Ag$_{4}$IClBr$_{2}$ in #82 was studied in PET-OMat-S (machine-learned potential), where its bulk modulus equals 28 GPa.

Cs2Cd(SeO3)2 in R-3m was studied in DFT-r2SCAN, where its root-mean-square displacement of Cs along one axis at 298 K equals 0.132 Å, its root-mean-square displacement of Cd along one axis at 298 K equals 0.104 Å, its root-mean-square displacement of Se along one axis at 298 K equals 0.104 Å and its root-mean-square displacement of O along one axis at 298 K equals 0.129 Å.

Within HSE06 with spin–orbit coupling, the AlP$_{0.1875}$As$_{0.8125}$/Ga$_{0.375}$In$_{0.625}$P heterojunction, strained to GaAs (001) is found to have a conduction band lineup (Ga0.375In0.625P measured from AlP0.1875As0.8125) of -0.030 eV, a valence band lineup (AlP0.1875As0.8125 measured from Ga0.375In0.625P) of -0.184 eV, a theoretical energy gap of AlP0.1875As0.8125 of 1.959 eV and a theoretical energy gap of Ga0.375In0.625P of 1.745 eV.

I4/mmm Ba4As2O(001) on P-3m1 BaMg2P2(0001) was studied in r2SCAN+rVV10 with HSE06 band edges, where its valence band lineup (Ba$_{4}$As$_{2}$O measured from BaMg$_{2}$P$_{2}$) equals 0.338 eV and its conduction band lineup (Ba$_{4}$As$_{2}$O measured from BaMg$_{2}$P$_{2}$) equals -0.286 eV.

Within DFT-r2SCAN, Ti$_{3}$NbMo in #12 is found to have a Fermi-level density of states of 1.14 per eV per atom.

Within DFT-r2SCAN, SrCaTc$_{2}$O$_{8}$ in #82 is found to have a mean atoms-in-molecules (AIM) charge on Sr of 1.68 e, a mean atoms-in-molecules (AIM) charge on Ca of 1.67 e, a mean atoms-in-molecules (AIM) charge on Tc of 2.43 e and a mean atoms-in-molecules (AIM) charge on O of -1.03 e.

Within SevenNet-0 (machine-learned potential), NiPt in #221 (fixed NiAl cell) (remark: without LO-TO splitting) is found to have an ω$_{max}$(Γ) of 197 1/cm.

a film of orthorhombic FeSe$_{2}$ (010) on rhombohedral InF$_{3}$ (11-20) was studied in r2SCAN+rVV10, where its ideal work of separation equals 0.962 J/m^2, its minimum distance across the interface d$_{min}$ equals 1.88 Å and its interface dipole equals -1.51 eV.

Within DFT-r2SCAN, Li$_{8}$ThSe$_{6}$ in #148 is found to have an in-plane (ab) electron effective mass of 1.1 mₑ and an electron effective mass along [001] of 2.0 mₑ.

Within DFT-PBEsol, Nb$_{3}$PtN in #47 is found to have a lowest optical-branch frequency at the BZ center (negative for an imaginary mode) of 83.85 1/cm.

Within DFT-r2SCAN, BaSrIrO4 in I4mm is found to have an Ir–O nearest-neighbor distance of 1.98 Å, a Ba–O nearest-neighbor distance of 2.54 Å and a Sr–O nearest-neighbor distance of 2.54 Å.

Within DFT-r2SCAN, a dilute Sn solute in V3Se4 in C2/m (remark: it replaces V; with a chemical potential of -1.92 eV for the replaced atom) is found to have a solution energy relative to the elemental solute of 0.37 eV.

Within G0W0+BSE, LiAuS in #63 is found to have an index of refraction n at a wavelength of 589 nm accounting for electron-hole attraction of 2.959.

Within DFT-r2SCAN, K$_{3}$Al$_{2}$(AsO$_{4}$)$_{3}$ in #33 is found to have a cell volume per atom of 16.8 Å³ per atom. When it is measured, the volume is 16.60 Å³/atom (100 K, diffraction).

Within DFT-r2SCAN, Au substituting for Pt in Zr4PtCu in P4/mmm (1 in 4) is found to have an electronic DOS in a window of about ±0.4 eV centered on the Fermi energy of 0.682 states/eV per atom.

ordered Ba$_{0.5}$Ca$_{0.5}$Se in #166 was studied in PBEsol+D3, where its cell volume per atom equals 29.5 Å³ per atom.